r2SCAN gives LuBeF5 in Pnma, No. 62 a crystallographic density D_x of 5.31 g/cc and a cohesive energy of the solid of 5.77 eV atom⁻¹.
HSE06 predicts that Ga2SnBr8 in C2/m, No. 12 has a theoretical minimum direct band gap of 3.79 eV.
PBEsol gives Hf3CN2 in Immm, No. 71 a magnetic moment per atom of 0.00 μB/atom.
Experiment gives EuPdH3 (Pm-3m) a volume of 10.98 Å³/atom (diffraction). r2SCAN predicts that EuPdH3 in Pm-3m has a V/N of 10.9 A^3/atom.